DFT results

In3Sb (P63/mmc) by HSE06 -> calculated band gap with SOC 0.00 eV
BiSb3Te3 (R-3m) by r2SCAN+rVV10 -> calculated band gap with SOC 0.00 eV
Y₅BiSe₅ (C2/m) by r2SCAN+rVV10 -> calculated band gap with SOC 0.00 eV
Au₉Sn (C2/m) by r2SCAN -> calculated band gap with SOC 0.00 eV
rock-salt YbS by r2SCAN -> calculated band gap with SOC 0.00 eV; vs lab value: optical gap = 0.98 eV (optical spectroscopy)
YZrAu₄Zn₂ (P4/mmm) by r2SCAN -> calculated band gap with SOC 0.00 eV
Hf₂AlC MAX phase (P6₃/mmc) by r2SCAN -> calculated band gap with SOC 0.00 eV
Sb₁.₇₅Bi₀.₂₅Se₃ (Pnma), random solid solution by HSE06 -> calculated band gap with SOC 1.26 eV, calculated bowing parameter b of the energy gap 0.13 eV, band gap bowing with SOC 0.51 eV
La₂Ir₂AsPO₂ (P4mm) by HSE06 -> calculated band gap with SOC 0.00 eV
Ag5AuTe4 (C2/m) by HSE06 -> calculated band gap with SOC 0.00 eV
BP0.369As0.631 (F-43m), random alloy by HSE06 -> calculated band gap with SOC 1.81 eV, calculated bowing parameter b of the energy gap 0.11 eV
Sc₂Mg₂IrIn₆ (P4/mmm) by r2SCAN -> calculated band gap with SOC 0.00 eV
BaBi₂ (C2/m) by r2SCAN+rVV10 -> calculated band gap with SOC 0.00 eV
KLuCu₂Sb₂ (P-3m1) by HSE06 -> calculated band gap with SOC 0.00 eV
ZnSn₂As₃ (Cc) by HSE06 -> calculated band gap with SOC 0.00 eV
La₃Rh₆Sb₂ (Im-3m) by r2SCAN -> calculated band gap with SOC 0.00 eV
Sc₃NbPt₁₂ (P4/mmm) by r2SCAN -> calculated band gap with SOC 0.00 eV
Mg₄RuPtSi₂ (P-6m2) by r2SCAN -> calculated band gap with SOC 0.00 eV
CuGaSSe (I-42d), random alloy by HSE06 -> calculated band gap with SOC 1.69 eV, calculated bowing parameter b of the energy gap 0.14 eV; vs lab value: undoped CuGaSSe (I-42d): band gap = 2.08 eV (experimental value quoted from Samanta)
In0.75La1.25O3 (Ia-3), random alloy by HSE06 (remark: The cell didn't keep the structure that is given, since its atoms moved up to 0.9 Å from their sites, so its values are those of a distorted form) -> calculated band gap with SOC 3.85 eV
Ag₃Au₇Zn₂ (P2/m) by r2SCAN -> calculated band gap with SOC 0.00 eV
Ca2Pt4GaSn3 (P-4m2) by r2SCAN -> calculated band gap with SOC 0.00 eV
In1.25Ga0.75O3 (R-3c), random alloy by HSE06 -> calculated band gap with SOC 3.08 eV, calculated minimum direct band gap 3.29 eV, calculated bowing parameter b of the energy gap 1.54 eV
In₀.₄₈₉Ga₀.₅₁₁As (F-43m), random solid solution by HSE06 -> calculated band gap with SOC 0.71 eV, calculated bowing parameter b of the energy gap 0.54 eV